Crystal; Symmetry; experimental value; Functional; Result
Mo₃O₁₆P₃; P1̄; -; HSE06; sizes of the largest moments within atomic spheres (Mo) 0.42 μB
O₁₄P₄SrV₂; P1̄; -; HSE06; sizes of the largest moments within atomic spheres (V) 1.55 μB
FrMoO₈S₂; P3̄; -; HSE06; sizes of the largest moments within atomic spheres (Mo) 1.79 μB
Ba₂CoKO₄; I4/mmm; -; HSE06; sizes of the largest moments within atomic spheres (Co) 1.72 μB
F₆NbZn; P1̄; -; HSE06; sizes of the largest moments within atomic spheres (Nb) 0.49 μB
Cs₂F₇Zn₂; Cmmm; -; HSE06; "sizes of the largest moments within atomic spheres (Zn) 0.16 μB; sizes of the largest moments within atomic spheres (F) 0.15 μB"
CuSO₄ (copper sulphate); P1̄; CuSO4 (Pnma): ordered moment = 1 μB (powder, for Cu, neutron diffraction); HSE06; sizes of the largest moments within atomic spheres (Cu) 0.79 μB
F₆MgMoRb; Imma; -; HSE06; sizes of the largest moments within atomic spheres (Mo) 1.74 μB
CoNa₂O₁₀Si₄; P1̄; -; HSE06; sizes of the largest moments within atomic spheres (Co) 2.60 μB
CeF₈Li₂Np; I4̄; -; HSE06; "sizes of the largest moments within atomic spheres (Np) 3.49 μB; sizes of the largest moments within atomic spheres (Ce) 0.94 μB"
CaMn₂Cm₂Ti₂O₁₂; P1; -; HSE06; "sizes of the largest moments within atomic spheres (Cm) 6.45 μB; sizes of the largest moments within atomic spheres (Mn) 2.57 μB"
Br₈CsCu₂Mo; C2/m; -; HSE06; "sizes of the largest moments within atomic spheres (Mo) 2.14 μB; sizes of the largest moments within atomic spheres (Cu) 0.56 μB"